Calculated properties

Experiment gives Ac2O3 (P-3m1) a density of 9.19 g/cm³ (printed as specific gravity).
Task: estimate the r²SCAN result for Ac2O3 (C2/m).
Answer: density 9.01 g/cm³, energy above competing phases 22 meV/atom and cohesive energy 6.68 eV/atom

Experimentally, PdTe2 (P-3m1) has a volume of 23.90 Å³/atom (113 K, diffraction).
Q: What does r²SCAN give for palladium ditelluride (Pa-3)?
A: The volume is 25 Å³ per atom.